Simulation summary

When W₃Si₅C₈ (No. 156) is calculated with DFT (PBEsol), the calculated E_g is 0.00 eV. When GaInSSe (R3m) (on the lattice of ScInSSe) is calculated with DFT (r2SCAN), the calculated E_g is 0.00 eV. We ran hybrid DFT (HSE06) on CdGaCrO₄ (No. 74) and found that its calculated E_g is 3.40 eV. When lanthanum vanadate (LaVO₄) (No. 88) is calculated with DD-RSH-CAM with spin-orbit coupling, the calculated E_g is 6.02 eV. In experiments on LaVO4 (P21/c), the optical gap is 3.4 eV (roughly, from a Tauc plot that assumes an indirect gap, at room temperature, by diffuse reflectance, on a polycrystal).